First-principles data

formula  symmetry  system  theory  remark  formation energy [eV per atom]  measured
Be1 Cd1 P4 Si2  I-4  -  r2SCAN meta-GGA  -  -0.32  -
Ac1 Cr2 O8 Rb1  P-3m1  -  r2SCAN meta-GGA  -  -2.38  -
La1 O4 Sr1 V1  I4mm  -  r²SCAN+U  -  -3.22  -
(NH4)2VOF4·H2O  P21/c  -  r²SCAN+U+rVV10  -  -1.40  -
KLiPu2Cl8  P2/m  -  r²SCAN+U  -  -2.31  -
GaB3N2Sb2  Imm2  -  rev-vdW-DF2  -  0.45  -
Ba3GeS5  Pnma  -  revTPSS  -  -1.73  -
LaNi  Cmcm  -  HSE06 hybrid DFT  -  -0.31  formation enthalpy -49.6 kJ/mol (CrB type)
Ca2 Ge1 O6 Ti1  I4/m  -  HSE06 hybrid DFT  -  -2.84  -
YPtSi2  Cmcm  -  r2SCAN meta-GGA  -  -1.06  -
B2 Mo1 Ti1  Pmc21  -  r2SCAN meta-GGA  -  -0.85  -
Sn5 Te4  Cm  -  r²SCAN+rVV10  -  -0.24  -
Co1 Ir1 Si4  R-3m  -  PET-OMat-S (machine-learned potential)  -  -0.45  -
Ni5 Ta1  Cmmm  -  AM05  doubtful: it includes the strain energy of another functional's geometry  -0.25  -
Cs2NpO2F4  C2/m  -  r2SCAN meta-GGA  -  -3.25  -
Br3 H2 N1 Zn2  C2  -  HSE06 hybrid DFT  -  -0.81  -
Al3 Ir8 Mg4 Si1  Pm-3m  -  OFR2  doubtful: it includes the strain energy of another functional's geometry  -0.69  -
TaNi6Ga  P4/mmm  -  r2SCAN meta-GGA  -  -0.34  -
Ca2 Ga3 Pt4 Ta1  P-4m2  -  r2SCAN meta-GGA  -  -0.86  -
HfPdAl  Amm2  -  r2SCAN meta-GGA  -  -0.69  -
Mg5 Pt3  Cmmm  -  HSE06 hybrid DFT  doubtful: it includes the strain energy of another functional's geometry  -0.77  -
BaPdAl  P4/nmm  -  r²SCAN+rVV10  -  -0.59  -
Ni2 Os1 Ta1  P4/mmm  -  r2SCAN meta-GGA  -  -0.25  -
As1 Bi2 Cs3 O12 V2  C2/c  -  DFT (PBEsol)  -  -1.93  -
Li2 Rb1 Se1 Te1 Tl1  P4mm  superlattice, 1/1 stacking  r²SCAN-L  doubtful: it includes the strain energy of another functional's geometry  -1.05  -
D022 VPt3  I4/mmm  -  PET-OMat-S (machine-learned potential)  -  -0.46  formation enthalpy -110 kJ/mol (direct synthesis calorimetry at 1473 K)
chalcopyrite CdSnP2  -  -  r²SCAN+rVV10  -  -0.16  formation enthalpy -89.8 kJ/mol
Sr2SnSb4  P-4m2  -  r²SCAN+rVV10  -  -0.65  -
NbBeSi  P63/mmc  -  r2SCAN meta-GGA  -  -0.44  -
Cu1 Ga3 Ta2  P63/mmc  -  DFT (PBEsol)  -  -0.27  -
Co1 Li2 O4 Sn1  P2/m  -  SOGGA  doubtful: it includes the strain energy of another functional's geometry  -1.57  -
Ga2 O3 Si1  P21  -  r2SCAN meta-GGA  -  -2.02  -